First-principles data

In4Ga2Sb3As3 (space group P-4m2, No. 115) | r2SCAN meta-GGA | compression modulus: 52 GPa
Zr2CuZn6 (space group P6/mmm, No. 191) | PET-OMAD-S (machine-learned potential) | compression modulus: 99 GPa
Ag2CuPS4 (space group I-4, No. 82) | r2SCAN meta-GGA | compression modulus: 67 GPa
RbTaSe2 (space group P-6m2, No. 187) | PET-OMat-S+D3(BJ) (machine-learned potential) | compression modulus: 66 GPa
Al2In2AsBi3 (space group Pmm2) | DFT-LDA | compression modulus: 47 GPa
TaVMo6 (space group P4/mmm, No. 123) | r2SCAN meta-GGA | compression modulus: 256 GPa
LuScC (space group R3m, No. 160) | r2SCAN+D4 | compression modulus: 82 GPa
MgNb2N2 (space group R-3m, No. 166), without spin polarization | vdW-DF-cx | compression modulus: 213 GPa
CdCr2Se4 spinel | PET-OMat, Reuss's bound at 300 K, on a structure that the potential relaxed and DFT didn't | compression modulus: 62 GPa; vs measured: bulk modulus = 81 GPa (powder, 300 K, synchrotron XRD in helium)
Rb3Ta2AsS11 (space group Cc) | r2SCAN+rVV10 | compression modulus: 20 GPa
zircon-type ErVO4 | PBE+U | compression modulus: 133 GPa; vs measured: bulk modulus = 134 GPa (single crystal, single-crystal XRD in helium)
SrPt2In2 (space group C2/m, No. 12) | r2SCAN meta-GGA | compression modulus: 74 GPa